As measured, PbCl2 (orthorhombic, Pnma) has a shear modulus of 10.24 GPa (single crystal, 298 K, isotropic Hill average from single-crystal elastic constants, Brillouin scattering). Calculations on cubic PbCl₂ in No. 225 with GGA-PBEsol yield a direction-averaged hole mass m_h (harmonic mean) of 1.315 m_0, an isotropic shear modulus μ (Hill approximation) of 12.83 GPa, a VRH Young's modulus of 35.04 GPa, an elastic stiffness constant C11 of 74.51 GPa and an elastic stiffness constant C12 of 27.94 GPa. With PET-OMat-S (machine-learned potential), we obtain for cubic VCl₂ in No. 225 an average volume per atom of 20.2 Å³ per atom. Calculations on tetragonal LaAlGe in No. 109 with GGA-PBE yield a formation energy per atom of -0.71 eV per atom. With r²SCAN, we obtain for LaIr2Be2 in I4/mmm a crystallographic density D_x of 11.21 g/cm^3, an energy of cohesion of 5.70 eV per atom and a Fermi-level density of states of 0.34 per eV per atom. With HSE, we obtain for GaSbO4 in P21/c a formation energy per atom of -1.64 eV per atom. With GGA-PBE, we obtain for cubic MnTi₂O₄ in No. 227 a saturation magnetic polarisation J_s of 0.49 T and an absolute value of the spin polarization at E_F of 42 %. Measurements on BaMoO4 (I41/a) at ambient pressure find a = 5.585, c = 12.829 Å (powder XRD). With GGA-PBEsol, we obtain for scheelite-type BaMoO₄ in No. 88 (under 12 GPa pressure) (remark: doubtful) a lattice parameter c of 11.68 Å. Calculations on Cs2Pb2S3 in C2 with r²SCAN yield a net magnetization of 0.00 μB/atom. With r²SCAN with independent particles and HSE06's gap, we obtain for tetragonal TaBO₄ in No. 141 an Abbe's number of 40.3. Calculations on cubic TaTc₂Sb in No. 225 with r²SCAN yield an average volume per atom of 16.1 Å³ per atom. With phonons at Γ and the response to a field (r²SCAN+D4), we obtain for demicheleite-(Cl) (BiSCl) (temperature: 300, bands: hse06, carriers: electrons, doping: 19) a static dielectric constant ε_s (AMSET input) of 37.9 and an effective polar optical phonon energy of 22 meV. With GGA-PBEsol, we obtain for gamma-SnF₂ a computed min. direct gap of 3.663 eV. Calculations on a (011)-oriented triclinic AcThB₂C₂ surface in No. 2 with r²SCAN yield a surface energy of 1.09 J m⁻². Calculations on rhombohedral Pb₄NdTe₅ in No. 166 with r²SCAN+rVV10 (remark: 4f moments left out) yield a net magnetization of 0.00 μB/atom. As measured, NaMgSb (P4/nmm) has a volume of 27.57 Å³/atom (diffraction). Calculations on NaMgSb in Pnma with HSE06+D3 yield an average volume per atom of 24.4 Å³ per atom. Calculations on orthorhombic BaSrPdF₆ in No. 41 with r²SCAN yield a formation energy per atom of -3.28 eV per atom. With r²SCAN, we obtain for RbPdCrF6 in Imma a computed minimum direct energy gap of 1.85 eV. With at 0 K, r²SCAN, we obtain for chalcopyrite ZnSiP2 in I-42d a maximum clamped Pockels coefficient r^S of 2.56 pm/V, a clamped Pockels figure of merit n³r maximised over direction of 74.9 pm/V and a maximum ratio of clamped n³r to the dielectric constant in the field direction of 6.67 pm/V. Calculations on rock-salt YSb with BLYP (remark: without LO-TO splitting) yield an ω_max(Γ) of 139 cm-1. With r²SCAN+D3, we obtain for NaBiO2 in C2/c a crystallographic density D_x of 7.26 g/cm^3 and an energy above the lowest-energy combination of other phases of -34 meV/atom. Calculations on orthorhombic Ta₂Co₂NiGe in No. 63 with GGA-PBEsol yield a formation energy per atom of -0.40 eV per atom. Experimentally, unstrained Tl2SnTe3 (orthorhombic, Pnma) has a density of 7.6 g/cm³ (calculated from lattice parameters, X-ray density). Calculations on monoclinic Tl₂SnTe₃ in No. 12 (-2.4% (001) biaxial strain) with rev-vdW-DF2 yield an a-axis length of 23.78 Å, a length of lattice vector b of 4.259 Å, a lattice parameter c of 8.196 Å, a crystallographic density D_x of 7.303 g/cm^3, a mean nearest-neighbour (NN) spacing of 2.990 Å and a shortest Te–X distance (X in the first shell) of 2.759 Å. Calculations on alpha-K₂ZnBr₄ with r²SCAN+rVV10 yield a formation energy per atom of -1.60 eV per atom. With PET-OMAD-S (machine-learned potential), we obtain for tetragonal TiTaAl₂ in No. 123 an average volume per atom of 16.1 Å³ per atom.